Computed values

crystal; symmetry; system; experiment; method; remark; result
tetragonal SnInMgSb; P4mm, tetragonal; +0.75% uniaxial strain along [001]; -; r²SCAN; -; volume per atom 25.8 Å3/atom
monoclinic HgAg2SiTe4; Pc, monoclinic; -; -; r²SCAN; -; E_f -0.15 eV per atom
Ta3AsP2; P-6m2; -; -; HSE06; -; bulk modulus K 211 GPa
monoclinic V7As4; C2/m, monoclinic; -; -; r²SCAN; -; "Fermi-level DOS projected onto V 3d orbitals (per eV per V atom) 0.92; Fermi-level DOS projected onto As 4s orbitals (per eV per As atom) 0.011; Fermi-level DOS projected onto As 4p orbitals (per eV per As atom) 0.086"
MgGeAs2; I-42d; -; -; HSE06; -; "computed minimum vertical gap between the valence and conduction bands 1.51 eV; computed fundamental gap including spin–orbit effects 1.45 eV"
tetragonal Al3ZnAg4; I4/mmm, tetragonal; -; -; r²SCAN; -; "modulus of rigidity (G) 25.7 GPa; Young's modulus 71.1 GPa; ν 0.38; mass density 7.43 g/cm^3; bulk modulus (K) 100 GPa; universal anisotropic index 0.31"
tetragonal Sr4SbAsO; I4mm, tetragonal; vacant As site, in the growth that favours it most; -; r2SCAN+rVV10 with HSE06 band edges; -; ΔHf (EF = E_VBM + Eg/2) 0.16 eV
Fm-3m MgO(100) on I4/mmm Sr4As2O(001); -; -; -; r2SCAN+rVV10 with HSE06 band edges; -; "hole barrier from MgO into Sr4As2O -3.03 eV; electron barrier from Sr4As2O into MgO 1.91 eV"
EuMg2Bi2; P-3m1; -; hole mass 0.32 m_e (single crystal, density-of-states mass from room-temperature Seebeck and Hall data), hole mass 0.71 m_e (powder, 300 K, Seebeck and Hall); r2SCAN+rVV10; -; "mh* (ab plane) 1.2 m_e; hole effective mass along the c axis 11 m_e"
rhombohedral BaLiB9O15; R-3c, rhombohedral; -; -; B3LYP; -; E_f -2.78 eV per atom
hexagonal ErLiGe; P-62m, hexagonal; -; -; r2SCAN + SOC; The undoped crystal's own electrons and holes change the coefficient by 10 μV/K or more up to 10²⁰ per cm³ at 300 K, up to 10²⁰ at 600 K and up to 10²¹ at 900 K, and the second set's often at heavier doping and lower temperature too. Those values, of which some even have their sign reversed, hang on the overlap, and on giving electrons and holes the same relaxation time. r2SCAN can close a real gap. In the DFT code and without spin-orbit coupling, HSE06 gives these bands no gap; "intrinsic electrical conductivity divided by the relaxation time at 300 K 14 ×10¹⁸ per Ω m s; intrinsic electrical conductivity divided by the relaxation time at 600 K 19 ×10¹⁸ per Ω m s; intrinsic electrical conductivity divided by the relaxation time at 900 K 25 ×10¹⁸ per Ω m s"
orthorhombic Au9Pd4Mg11; Cmmm, orthorhombic; -; -; r²SCAN; -; "number of 4d electrons per palladium atom in filled states 9.6; occupied Pd 4d band centre relative to EF -2.85 eV; number of 5d electrons per gold atom in filled states 9.8; occupied Au 5d band centre relative to EF -5.00 eV"
Al3Ni2Mn; -; film with its surfaces parallel to the (110) planes, about 8 Å thick, with Ga for the outermost Al; -; HSE06; -; "density of states N(E) averaged over approximately EF ± 0.2 eV 0.268 states/eV per atom; spin polarization near EF 0.84 %; maximum spin magnetic moment on a single atom 3.972 μB"
tetragonal AlNi14Cr; P4/mmm, tetragonal; -; -; r²SCAN; -; "mean Bader atomic volume of chromium 9.7 Å³; mean Bader atomic volume of nickel 11.3 Å³; mean Bader atomic volume of aluminum 4.9 Å³"
rhombohedral Ce3Tl3GeS8; R-3m, rhombohedral; -; -; r2SCAN+rVV10; -; magnetic moment on the cerium atom 0.40 μB
ZnBeO2; I-42d; -; -; PBEsol, with HSE06's band energies; -; "share of electron resistivity from LA and TA phonon scattering (nearest 5%) 10 %; electron transport lifetime τtr 43 fs; μe (best axis, full e–ph matrix elements) 200 cm² V⁻¹ s⁻¹; magnitude of the Seebeck coefficient at an electron concentration of 10¹⁸ cm⁻³ in that model 320 uV/K; electron density-of-states effective mass (HSE06) 0.39 m_e; μe ⊥ c (tetragonal, trigonal or hexagonal) 200 cm² V⁻¹ s⁻¹"